Calculated properties

When PbGe3O8 (space group Immm, orthorhombic) is calculated with DFT-PBEsol, the volume per atom is 11 Å³ per atom.

When PdTeI (space group P42/mmc, tetragonal) is calculated with rev-vdW-DF2, the mass per unit volume is 6.78 g/cc and the electronic density of states at the Fermi level N(EF) is 0.367 per eV per atom.

We ran PBE0@PBE on a (010)-oriented InGa4AlN6 surface (space group Cm, monoclinic) (9.8 Å slab) and found that its calculated direct band gap is 3.584 eV.

When Bi2Ge2PoTe4 (space group P3m1, trigonal) is calculated with vdW-DF-cx, the mass per unit volume is 7.70 g/cc.

When NaBaPb3 (space group I4mm, tetragonal) is calculated with DFT-r2SCAN, the formation energy is -0.4 eV per atom.

We ran DFT-PBEsol on Hf2CSn (space group P63/mmc, hexagonal) (with the lattice vectors of Nb2CSn) and found that its intrinsic resistivity at 300 K is 11 μΩ·cm.

When GdCuGe (space group P63/mmc) is calculated with DFT-r2SCAN (remark: the magnetic order is undecided), the maximum local moment m_max is 7.09 Bohr magnetons, the magnetic polarization J is 0.00 T, the absolute spin polarisation at the Fermi level is 0.0 % and the FM stabilisation energy against the most favourable competing order is 0.0 meV per magnetic atom.

When MnFe3As2 (space group P4mm, tetragonal) is calculated with DFT-r2SCAN, the maximum local moment m_max is 3.81 Bohr magnetons, the magnetic polarization J is 0.00 T, the absolute spin polarisation at the Fermi level is 0.0 % and the FM stabilisation energy against the most favourable competing order is -51 meV per magnetic atom.

When the (100) surface of MnFeCo (space group Fmm2) (6.8 Å film) is calculated with DFT-PBEsol, the WF is 4.1 eV.

When CuPt (space group P-6m2, hexagonal) is calculated with DFT-PBEsol, the electronic density of states near the Fermi level (within about 0.2 eV) is 0.420 states/eV per atom, the average electron speed at the Fermi level is 7.488 10⁵ m/s, the polycrystalline shear modulus in the Voigt-Reuss-Hill approximation is 82.59 GPa, the Young's modulus (Voigt–Reuss–Hill average) is 221.0 GPa, the elastic constant C11 is 396.1 GPa and the elastic constant C12 is 174.2 GPa.

When Ir2MnSn (space group I4/mmm, tetragonal) is calculated with DFT-r2SCAN, the mass per unit volume is 15.01 g/cc, the formation energy with respect to competing phases is 34 meV atom⁻¹, the atomisation energy per atom is 5.51 eV per atom and the electronic density of states at the Fermi level N(EF) is 0.26 per eV per atom.

When Tl3V5O14 (space group P31m, trigonal) is calculated with DFT-PBEsol, the net magnetic moment μ is 0.0 μB per atom.

We ran DFT-r2SCAN on GdAuGa (space group Pnma) and found that its mass per unit volume is 11.17 g/cc, its atomisation energy per atom is 4.28 eV per atom and its electronic density of states at the Fermi level N(EF) is 0.47 per eV per atom.

When Cs2CaCeI6 (space group Fm-3m) is calculated with r2SCAN+U, the mass per unit volume is 4.03 g/cc, the formation energy with respect to competing phases is 67 meV atom⁻¹ and the electronic density of states at the Fermi level N(EF) is 0.75 per eV per atom.

We ran DFT-r2SCAN on Nb9Se (space group P21/m, monoclinic) and found that its formation energy is -0.2 eV per atom.

When ordered Na0.5Li0.5InPo2 (space group I-4, tetragonal) is calculated with r2SCAN+rVV10, the net magnetic moment μ is 0.0 μB per atom.

Experimentally, MnI2 (P-3m1) has a density of 5.04 g/cm³ (hexagonal, 298 K). We ran r2SCAN+U on MnI2 (space group P-3m1) and found that its mass per unit volume is 4.74 g/cc.

We ran VASP (PBEsol) on Nb-doped WS2 (10^20.7 cm⁻³) grown at 650 °C with an anion share of 0.3 and found that its decimal logarithm of the hole number density per cubic centimetre is 20.70, its acceptor ionisation energy is 0.110 eV and its supersaturation of the dopant is 0.262 eV.

We ran DFT-r2SCAN on Na2Fe3O6 (space group P-1, triclinic) and found that its mass per unit volume is 4.06 g/cc, its formation energy with respect to competing phases is 49 meV atom⁻¹ and its atomisation energy per atom is 4.67 eV per atom.

When MnPtO3 (space group Pnma, orthorhombic) is calculated with r2SCAN+rVV10, the formation energy is -1.2 eV per atom.

When Nb2Ni (space group I4/mcm, tetragonal) is calculated with DFT-r2SCAN, the width of the photon-energy interval showing hyperbolic behaviour is 0.00 eV, the C* value in CIELAB colour space is 4, the L* is 81, the a* is 2, the b* value is 3 and the minimum plasma energy over polarizations is 3.70 eV.

We ran DFT-PBEsol on SrCaNbZrO6 (space group F-43m, cubic) and found that its volume per atom is 13 Å³ per atom.

We ran DFT (LDA) on the neutral point defect S_Se in HfReS2Se2 (space group P-6m2, hexagonal) (24-atom cell, chemical potentials of the pure elements) (remark: doubtful: it includes the strain energy of another functional's geometry) and found that its ΔEf is -0.9 eV.

We ran r2SCAN+D4 on AgHgSI (space group Pmma, orthorhombic) and found that its net magnetic moment μ is 0.0 μB per atom.

When Re (P63/mmc) at ambient pressure is measured, the volume is 14.71 Å³/atom (diffraction). We ran DFT-PBEsol on hcp Re (under 6 GPa) and found that its volume per atom is 14 Å³ per atom.

We ran DFT-r2SCAN on Na2Al3Ti2O9 (space group Cm) and found that its mass per unit volume is 3.23 g/cc, its formation energy with respect to competing phases is 66 meV atom⁻¹ and its atomisation energy per atom is 5.99 eV per atom.

When AlB3N4 (space group P63mc) is calculated with DFT-PBEsol, the volume per atom is 7 Å³ per atom.

As measured, Zr (Im-3m) has a volume of 23.72 Å³/atom (diffraction). When β-Zr (space group Im-3m) is calculated with DFT-PBEsol, the volume per atom is 22 Å³ per atom.

When K3Sr2Y3Se8 (space group Pm, monoclinic) is calculated with DFT-HSE06, the calculated energy gap is 2.1 eV.

In experiments on BN (cubic, F-43m), the hole mobility is 500 cm²/(V s) (300 K, p-type, acceptor concentration 5e18 cm-3). We ran PBEsol on HSE06 bands with spin–orbit coupling on c-BN (-2% [110] uniaxial strain) (remark: doubtful) and found that its orientation-averaged mobility of holes at 300 K is 697.1 cm²/Vs, its longitudinal hole mobility μh (along the stress, T = 300 K) is 1275 cm²/Vs and its mean transverse hole mobility μh (⊥ loading axis, T = 300 K) is 408.0 cm²/Vs.

When CsCd(NO2)3 (space group R3, rhombohedral) is calculated with DFT-r2SCAN, the calculated direct band gap is 2.83 eV.

When NaScO2 (space group P63/mmc, hexagonal) is calculated with DFT-r2SCAN, the mass per unit volume is 3.60 g/cc and the atomisation energy per atom is 5.59 eV per atom.